First-principles data

r²SCAN+SOC run on tetragonal NbMoPt6Zn4 (I4/mmm) finished: DOS within ~0.4 eV of E_F = 0.400 states/eV per atom, mixing energy relative to MoPt3Zn2 and NbPt3Zn2 in the P4/mmm structure = -10.82 meV per atom
HISS run on tetragonal TaWB (P4/mbm) finished: DOS within ~0.4 eV of E_F = 0.280 states/eV per atom, arithmetic mean of the Voigt and Reuss shear moduli = 213.9 GPa, E_VRH = 524.0 GPa, elastic tensor component C11 = 613.0 GPa, elastic tensor component C12 = 127.7 GPa, elastic tensor component C13 = 204.0 GPa
r2SCAN meta-GGA run on tetragonal Ti3MnPd4 (P4/mmm), neutral Ti vacancy (8-fold site), supercell of 32 atoms finished: DOS within ~0.4 eV of E_F = 0.595 states/eV per atom
HSE03 run on orthorhombic Y2Rh2PbSi (Imma) finished: DOS within ~0.4 eV of E_F = 0.507 states/eV per atom, highest Γ-point phonon frequency of the simulation cell = 312.2 1/cm, mixing energy relative to YRhSi and YRhPb in the P4/nmm structure = 60.08 meV per atom
HSE06 hybrid DFT run on hexagonal SrNi3Al2 (P6/mmm), substitutional Ge impurity at the Al site, 1 in every 12 substituted finished: DOS within ~0.4 eV of E_F = 0.327 states/eV per atom
r2SCAN meta-GGA run on PuRu2Si2 (Fmmm), +2.4% biaxial strain in the (001) plane (remark: not the ground state; doubtful: the cell isn't fully relaxed) finished: DOS within ~0.4 eV of E_F = 0.734 states/eV per atom, spin polarization near E_F = 8.68 %, largest on-site spin moment = 5.004 μB, strain energy = 29.13 meV per atom, mean in-plane stress σ_∥ (positive = tensile) = 7.780 GPa
rVV10 run on cubic MnGa4 (Im-3m), biaxially strained by +1% in the (111) plane finished: DOS within ~0.4 eV of E_F = 0.415 states/eV per atom, largest on-site spin moment = 1.132 μB; vs lab value: unstrained MnGa4 (cubic PtHg4 type, Im-3m): ordered moment = 0.8 μB (for Mn, 1.5 K, neutron powder diffraction)
r²SCAN+rVV10 run on CuO (Fm-3m) finished: DOS within ~0.4 eV of E_F = 0.716 states/eV per atom
r²SCAN-L run on Au4SnSiSb2 (Imma) finished: DOS within ~0.4 eV of E_F = 0.413 states/eV per atom
BLYP run on tetragonal ordered YZn2Ga0.5Al1.5 (P-4m2) finished: DOS within ~0.4 eV of E_F = 0.250 states/eV per atom
rSCAN run on orthorhombic HfScRu (Pmmm), SL with (m, n) = (1, 1) finished: DOS within ~0.4 eV of E_F = 0.762 states/eV per atom
WC run on enargite-type Cu3SbS4, substitutional Sc impurity at the Cu site (site 2 of 2), 1 in every 12 substituted finished: DOS within ~0.4 eV of E_F = 0.362 states/eV per atom